HISS predicts that Ta2MnVPt4 (space group Cmmm, no. 65) has an electronic DOS in a window of about ±0.2 eV centered on the Fermi energy of 0.326 states/eV per atom, a near-EF spin polarization of -20.37 % and a maximum site-projected spin moment of 4.190 Bohr magnetons.
r²SCAN predicts that AuTaS2 (space group P63/mmc) has an elastic constant C11 of 179 GPa, an elastic constant C12 of 49.4 GPa, an elastic constant C13 of 85.1 GPa, an elastic constant C33 of 394 GPa and an elastic constant C44 of 28.3 GPa.
r2SCAN+rVV10 predicts that CsZn2ScBr8 (space group R-3, no. 148) has an electron density-of-states effective mass of 9.1 m0, an effective density of states at the conduction band edge at 300 K of 6.9e+20 cm⁻³, an energy separation between the two lowest conduction bands of 0.01 eV, a hole effective mass of 5.0 m0, a hole DOS mass mdh of 8.4 m0 and a hole effective density of states (Nv) at 300 K of 6.1e+20 cm⁻³.
r²SCAN predicts that CoNi (space group Pnma, no. 62) has a m(Co) of 2.01 Bohr magnetons and a m(Ni) of 0.79 Bohr magnetons. Experimentally, CoNi (alloy, Fm-3m) has an ordered moment of 1.8 μB (for Co, neutron diffuse scattering) and an ordered moment of 0.65 μB (for Ni, neutron diffuse scattering).